Simulation summary

ordered Cd0.5Zn0.5Te (space group R3m, no. 160), T = 300 K by r2SCAN+rVV10 -> κ_lat (a axis) 5.3 W m⁻¹ K⁻¹, b-axis lattice thermal conductivity 5.3 W m⁻¹ K⁻¹, lattice thermal conductivity along the c axis 4.9 W m⁻¹ K⁻¹; vs observed: Cd0.5Zn0.5Te (alloy, F-43m): thermal conductivity = 2.473 W/(m K) (295 K, photopyroelectric diffusivity and effusivity)
InTeI (space group P2_1/c, no. 14), T = 300 K by r2SCAN+rVV10 -> phonon thermal conductivity (κ_ph) 0.67 W m⁻¹ K⁻¹, isotopically pure κ_ph 0.67 W m⁻¹ K⁻¹, κ_L at 100 nm grain size 0.57 W m⁻¹ K⁻¹, lattice contribution to the thermal diffusivity 0.64 mm²/s, volumetric specific heat at constant volume 1.04 MJ/(m³ K), specific-heat-weighted anharmonic phonon linewidth in percent of frequency 2.5
SrSnS3 (space group Pnma, no. 62), T = 300 K by r2SCAN -> κ_lat (a axis) 1.6 W m⁻¹ K⁻¹, b-axis lattice thermal conductivity 3.5 W m⁻¹ K⁻¹, lattice thermal conductivity along the c axis 1.8 W m⁻¹ K⁻¹
SbO2F (space group Cc, no. 9), T = 600 K by r2SCAN -> κ_lat (a axis) 6.5 W m⁻¹ K⁻¹, b-axis lattice thermal conductivity 4.7 W m⁻¹ K⁻¹, lattice thermal conductivity along the c axis 5.5 W m⁻¹ K⁻¹
chalcopyrite CdSnAs2 (space group I-42d), at 600 K by r2SCAN+rVV10 -> κ_lat (a axis) 3.4 W m⁻¹ K⁻¹, b-axis lattice thermal conductivity 3.4 W m⁻¹ K⁻¹, lattice thermal conductivity along the c axis 3.4 W m⁻¹ K⁻¹
InGaS3 (space group Cmc21), at 300 K by r2SCAN+rVV10 -> phonon thermal conductivity (κ_ph) 5.6 W m⁻¹ K⁻¹, isotopically pure κ_ph 5.6 W m⁻¹ K⁻¹, κ_L at 100 nm grain size 2.8 W m⁻¹ K⁻¹, lattice contribution to the thermal diffusivity 3.3 mm²/s, volumetric specific heat at constant volume 1.68 MJ/(m³ K), specific-heat-weighted anharmonic phonon linewidth in percent of frequency 2.0
Mg5MnSe6 (space group C2/m, no. 12), T = 300 K by r2SCAN -> phonon thermal conductivity (κ_ph) 4.8 W m⁻¹ K⁻¹, isotopically pure κ_ph 4.8 W m⁻¹ K⁻¹, κ_L at 100 nm grain size 2.7 W m⁻¹ K⁻¹, lattice contribution to the thermal diffusivity 2.5 mm²/s, volumetric specific heat at constant volume 1.92 MJ/(m³ K), specific-heat-weighted anharmonic phonon linewidth in percent of frequency 3.3
RbEuO2 (space group R-3m), at 300 K by r2SCAN -> κ_lat (a axis) 8.4 W m⁻¹ K⁻¹, b-axis lattice thermal conductivity 8.4 W m⁻¹ K⁻¹, lattice thermal conductivity along the c axis 3.9 W m⁻¹ K⁻¹
CuMgInTe3 (space group Cm, no. 8), T = 300 K by r2SCAN+rVV10 -> phonon thermal conductivity (κ_ph) 6.2 W m⁻¹ K⁻¹, isotopically pure κ_ph 6.3 W m⁻¹ K⁻¹, κ_L at 100 nm grain size 3.0 W m⁻¹ K⁻¹, lattice contribution to the thermal diffusivity 4.8 mm²/s, volumetric specific heat at constant volume 1.28 MJ/(m³ K), specific-heat-weighted anharmonic phonon linewidth in percent of frequency 1.4
SrCu(SeO3)2 (space group C2/c, no. 15), T = 600 K by r2SCAN -> phonon thermal conductivity (κ_ph) 1.6 W m⁻¹ K⁻¹, isotopically pure κ_ph 1.6 W m⁻¹ K⁻¹, κ_L at 100 nm grain size 1.4 W m⁻¹ K⁻¹, lattice contribution to the thermal diffusivity 0.62 mm²/s, volumetric specific heat at constant volume 2.50 MJ/(m³ K), specific-heat-weighted anharmonic phonon linewidth in percent of frequency 5.4
Sr2Ca3As4 (space group P21/c), at 600 K by r2SCAN+rVV10 -> phonon thermal conductivity (κ_ph) 0.88 W m⁻¹ K⁻¹, isotopically pure κ_ph 0.88 W m⁻¹ K⁻¹, κ_L at 100 nm grain size 0.78 W m⁻¹ K⁻¹, lattice contribution to the thermal diffusivity 0.57 mm²/s, volumetric specific heat at constant volume 1.55 MJ/(m³ K), specific-heat-weighted anharmonic phonon linewidth in percent of frequency 4.3
spinel magnesium manganese(III) oxide (space group I4_1/amd, no. 141), T = 600 K by r2SCAN+U -> phonon thermal conductivity (κ_ph) 9.6 W m⁻¹ K⁻¹, isotopically pure κ_ph 9.6 W m⁻¹ K⁻¹, κ_L at 100 nm grain size 6.5 W m⁻¹ K⁻¹, lattice contribution to the thermal diffusivity 2.8 mm²/s, volumetric specific heat at constant volume 3.49 MJ/(m³ K), specific-heat-weighted anharmonic phonon linewidth in percent of frequency 2.4
BaNbSbO6 (space group P-31c, no. 163), T = 600 K by r2SCAN -> κ_lat (a axis) 2.4 W m⁻¹ K⁻¹, b-axis lattice thermal conductivity 2.4 W m⁻¹ K⁻¹, lattice thermal conductivity along the c axis 1.3 W m⁻¹ K⁻¹
Sb2Se3 (diantimony triselenide) (space group P2_1/c, no. 14), T = 300 K by r2SCAN+rVV10 -> phonon thermal conductivity (κ_ph) 1.2 W m⁻¹ K⁻¹, isotopically pure κ_ph 1.2 W m⁻¹ K⁻¹, κ_L at 100 nm grain size 0.92 W m⁻¹ K⁻¹, lattice contribution to the thermal diffusivity 0.85 mm²/s, volumetric specific heat at constant volume 1.40 MJ/(m³ K), specific-heat-weighted anharmonic phonon linewidth in percent of frequency 1.9; vs observed: Sb2Se3 (Pnma): thermal conductivity = 1 W/(m K) (300 K)
YBi2O4Br (space group P4/mmm, no. 123), T = 300 K by r2SCAN -> κ_lat (a axis) 10 W m⁻¹ K⁻¹, b-axis lattice thermal conductivity 10 W m⁻¹ K⁻¹, lattice thermal conductivity along the c axis 1.6 W m⁻¹ K⁻¹
zircon-type calcium chromate(VI), T = 300 K by r2SCAN -> phonon thermal conductivity (κ_ph) 5.2 W m⁻¹ K⁻¹, isotopically pure κ_ph 5.2 W m⁻¹ K⁻¹, κ_L at 100 nm grain size 4.1 W m⁻¹ K⁻¹, lattice contribution to the thermal diffusivity 2.3 mm²/s, volumetric specific heat at constant volume 2.22 MJ/(m³ K), specific-heat-weighted anharmonic phonon linewidth in percent of frequency 3.0
PdAs2 (palladium diarsenide) (space group C2/c, no. 15), T = 600 K by r2SCAN -> phonon thermal conductivity (κ_ph) 9.7 W m⁻¹ K⁻¹, isotopically pure κ_ph 9.8 W m⁻¹ K⁻¹, κ_L at 100 nm grain size 5.6 W m⁻¹ K⁻¹, lattice contribution to the thermal diffusivity 4.8 mm²/s, volumetric specific heat at constant volume 2.04 MJ/(m³ K), specific-heat-weighted anharmonic phonon linewidth in percent of frequency 1.1
ZnTe6O13 (space group R-3, no. 148), T = 300 K by r2SCAN -> κ_lat (a axis) 1.4 W m⁻¹ K⁻¹, b-axis lattice thermal conductivity 1.4 W m⁻¹ K⁻¹, lattice thermal conductivity along the c axis 1.1 W m⁻¹ K⁻¹
ordered In0.2Ga0.8Sb (space group R3m, no. 160), T = 600 K by r2SCAN+rVV10 -> κ_lat (a axis) 6.9 W m⁻¹ K⁻¹, b-axis lattice thermal conductivity 6.9 W m⁻¹ K⁻¹, lattice thermal conductivity along the c axis 4.8 W m⁻¹ K⁻¹
BaY2Te4 (space group Cmcm, no. 63), T = 600 K by r2SCAN+rVV10 -> κ_lat (a axis) 0.88 W m⁻¹ K⁻¹, b-axis lattice thermal conductivity 0.58 W m⁻¹ K⁻¹, lattice thermal conductivity along the c axis 0.50 W m⁻¹ K⁻¹
Sr6Co(CN2)2N3 (space group P2_12_12, no. 18), T = 300 K by r2SCAN -> phonon thermal conductivity (κ_ph) 1.5 W m⁻¹ K⁻¹, isotopically pure κ_ph 1.5 W m⁻¹ K⁻¹, κ_L at 100 nm grain size 1.3 W m⁻¹ K⁻¹, lattice contribution to the thermal diffusivity 0.77 mm²/s, volumetric specific heat at constant volume 1.89 MJ/(m³ K)
Cu3AsSe2S2 (space group C2, no. 5), T = 300 K by r2SCAN -> κ_lat (a axis) 3.6 W m⁻¹ K⁻¹, b-axis lattice thermal conductivity 3.6 W m⁻¹ K⁻¹, lattice thermal conductivity along the c axis 3.8 W m⁻¹ K⁻¹
CaMn2SnO6 (space group R3, no. 146), T = 300 K by r2SCAN+U -> phonon thermal conductivity (κ_ph) 7.5 W m⁻¹ K⁻¹, isotopically pure κ_ph 7.5 W m⁻¹ K⁻¹, κ_L at 100 nm grain size 4.6 W m⁻¹ K⁻¹, lattice contribution to the thermal diffusivity 2.7 mm²/s, volumetric specific heat at constant volume 2.77 MJ/(m³ K), specific-heat-weighted anharmonic phonon linewidth in percent of frequency 1.7
Ba3NiNb2O9 (barium nickel niobate) (space group P-3m1, no. 164), T = 600 K by r2SCAN+U -> phonon thermal conductivity (κ_ph) 2.8 W m⁻¹ K⁻¹, isotopically pure κ_ph 2.8 W m⁻¹ K⁻¹, κ_L at 100 nm grain size 2.3 W m⁻¹ K⁻¹, lattice contribution to the thermal diffusivity 0.98 mm²/s, volumetric specific heat at constant volume 2.87 MJ/(m³ K), specific-heat-weighted anharmonic phonon linewidth in percent of frequency 4.6
Sr3Ga2Sb4 (space group C2/c, no. 15), T = 600 K by r2SCAN+rVV10 -> phonon thermal conductivity (κ_ph) 0.71 W m⁻¹ K⁻¹, isotopically pure κ_ph 0.71 W m⁻¹ K⁻¹, κ_L at 100 nm grain size 0.62 W m⁻¹ K⁻¹, lattice contribution to the thermal diffusivity 0.56 mm²/s, volumetric specific heat at constant volume 1.27 MJ/(m³ K), specific-heat-weighted anharmonic phonon linewidth in percent of frequency 4.6
AgAu2O4 (space group I4_1/a, no. 88), T = 600 K by r2SCAN -> phonon thermal conductivity (κ_ph) 7.1 W m⁻¹ K⁻¹, isotopically pure κ_ph 7.1 W m⁻¹ K⁻¹, κ_L at 100 nm grain size 4.9 W m⁻¹ K⁻¹, lattice contribution to the thermal diffusivity 2.4 mm²/s, volumetric specific heat at constant volume 2.99 MJ/(m³ K), specific-heat-weighted anharmonic phonon linewidth in percent of frequency 1.9
LiFeCr4O8 (space group F-43m), at 300 K by r2SCAN+U -> phonon thermal conductivity (κ_ph) 42 W m⁻¹ K⁻¹, isotopically pure κ_ph 42 W m⁻¹ K⁻¹, κ_L at 100 nm grain size 16 W m⁻¹ K⁻¹, lattice contribution to the thermal diffusivity 14 mm²/s, volumetric specific heat at constant volume 2.91 MJ/(m³ K), specific-heat-weighted anharmonic phonon linewidth in percent of frequency 0.39
YZnSbO (space group P4/nmm, no. 129), T = 600 K by r2SCAN -> κ_lat (a axis) 1.7 W m⁻¹ K⁻¹, b-axis lattice thermal conductivity 1.7 W m⁻¹ K⁻¹, lattice thermal conductivity along the c axis 0.81 W m⁻¹ K⁻¹
Sr2(CN2)Cl2 (space group C2/m), at 300 K by r2SCAN -> κ_lat (a axis) 4.7 W m⁻¹ K⁻¹, b-axis lattice thermal conductivity 4.5 W m⁻¹ K⁻¹, lattice thermal conductivity along the c axis 3.6 W m⁻¹ K⁻¹
clinopyroxene SrCoGe2O6, T = 300 K by r2SCAN+U -> κ_lat (a axis) 5.1 W m⁻¹ K⁻¹, b-axis lattice thermal conductivity 4.2 W m⁻¹ K⁻¹, lattice thermal conductivity along the c axis 5.3 W m⁻¹ K⁻¹
Al2CrS4 (space group P-1), at 300 K by r2SCAN -> κ_lat (a axis) 3.4 W m⁻¹ K⁻¹, b-axis lattice thermal conductivity 3.3 W m⁻¹ K⁻¹, lattice thermal conductivity along the c axis 2.8 W m⁻¹ K⁻¹
TeSe5 (space group C2), at 600 K by r2SCAN+rVV10 -> phonon thermal conductivity (κ_ph) 0.80 W m⁻¹ K⁻¹, isotopically pure κ_ph 0.81 W m⁻¹ K⁻¹, κ_L at 100 nm grain size 0.71 W m⁻¹ K⁻¹, lattice contribution to the thermal diffusivity 0.55 mm²/s, volumetric specific heat at constant volume 1.47 MJ/(m³ K), specific-heat-weighted anharmonic phonon linewidth in percent of frequency 6.5